Crystal	Symmetry	System	Theory	Result	experiment
In$_{2}$TeSe$_{2}$	I4$_{1}$md	-	DFT (PBEsol)	volumetric mass density 5.01 g cm⁻³	-
orthorhombic SiS$_{2}$	Ibam	-1.2% isotropic strain within the (100) plane	MACE-MPA-0+D3(BJ) (machine-learned potential)	E$_{strained}$ − E$_{unstrained}$ 1.602 meV/atom; mean biaxial stress (tension positive) -0.884 GPa	-
CuTaCl$_{6}$	R$\bar{3}$	-	r2SCAN meta-GGA	volumetric mass density 4.17 g cm⁻³; decomposition energy (negative if stable) 36 meV/atom	-
YCoAl4	Pmma	-	r2SCAN meta-GGA	volumetric mass density 4.20 g cm⁻³; decomposition energy (negative if stable) 5 meV/atom; E$_{coh}$ 4.38 eV/atom; density of states at the Fermi level 0.29 per eV per atom	-
CuBe$_{2}$AlSe$_{4}$	Cmc2$_{1}$	-	HSE06 hybrid DFT	enthalpy of formation -0.84 eV/atom	-
Fe$_{3}$Cr$_{4}$Nb$_{3}$O$_{20}$	Cmmm	-	r2SCAN+U	volumetric mass density 5.12 g cm⁻³; decomposition energy (negative if stable) 65 meV/atom; density of states at the Fermi level 0.19 per eV per atom	-
KBiO$_{3}$	Cmcm	temperature: 300	Boltzmann equation in r2SCAN	r2SCAN BTE lattice thermal conductivity at room temperature, averaged over x, y and z 10.97 W/mK; relative coherence contribution to the lattice thermal conductivity at room temperature (BTE, r2SCAN) 2 %	-
NbNCl$_{2}$	Imm2	-	HSE06 hybrid DFT	calculated minimum direct band gap 1.83 eV	-
body-centered cubic Li	-	-	AM05	calculated E$_{gap}$ 0.00 eV	band gap 0 eV (bcc, a metal, no gap)
KTaO$_{3}$	Pm$\bar{3}$m	-	DFT (PBEsol)	calculated direct band gap 2.705 eV	smallest direct gap 4.15 eV (295 K, spectroscopic ellipsometry)
YCdGe	P6$_{3}$/mmc	-	PET-OMat-S (machine-learned potential)	enthalpy of formation -0.46 eV/atom	-
RbMnCl$_{4}$	R$\bar{3}$	-	DFT (PBE)	total magnetic moment per atom 0.67 μB per atom	-